Calculations on Lu2C3N6 (R32) with SCAN+rVV10 yield a mean atomic volume of 14.9 Å³/atom. Measurements on it find a volume of 15.16 Å³/atom (293 K, diffraction).
With r2SCAN+rVV10, we obtain for IrBi2 (P21/c) a mean atomic volume of 24.7 Å³/atom.
Calculations on orthorhombic tin selenide (Pnma, no. 62) with OFR2 yield a mean atomic volume of 26.5 Å³/atom. Measurements on SnSe (Fm-3m) find a volume of 27.27 Å³/atom (diffraction).
With r2SCAN+SOC, we obtain for RhRu5 (Cmmm) a mean atomic volume of 13.6 Å³/atom.
With rVV10, we obtain for C<sub>10</sub>H<sub>24</sub>N<sub>2</sub>NiO<sub>6</sub> (C2, no. 5) (P = 3 GPa) a mean atomic volume of 7.4 Å³/atom. Measurements on C10H24N2NiO6 (C2) at ambient pressure find a volume of 8.98 Å³/atom (293 K, diffraction).
With SevenNet-0 (machine-learned potential), we obtain for the zirconium niobium nitride Zr<sub>3</sub>NbN<sub>4</sub> (Pmm2, no. 25) a mean atomic volume of 11.9 Å³/atom.
With r²SCAN, we obtain for the hafnium tantalum tungsten silicide HfTaW<sub>2</sub>Si<sub>4</sub> (Pmmm, no. 47) a mean atomic volume of 15.3 Å³/atom.
With r²SCAN, we obtain for the sodium praseodymium cadmium sulfide NaPrCd<sub>2</sub>S<sub>4</sub> (P-3m1, no. 164) a mean atomic volume of 25.3 Å³/atom.
With r2SCAN+rVV10, we obtain for HgZn<sub>3</sub>Si<sub>21</sub>P<sub>3</sub> (P-3m1, no. 164) a mean atomic volume of 20.2 Å³/atom.
With r²SCAN, we obtain for Sc<sub>2</sub>Pd<sub>3</sub>In intermetallic (P-3m1, no. 164) a mean atomic volume of 17.6 Å³/atom.
Calculations on CaPtAuAl2 (I4mm) with r²SCAN yield a mean atomic volume of 19.5 Å³/atom.
Calculations on Mg<sub>5</sub>Te<sub>4</sub>S (I-4, no. 82) with r2SCAN+rVV10 yield a mean atomic volume of 30.8 Å³/atom.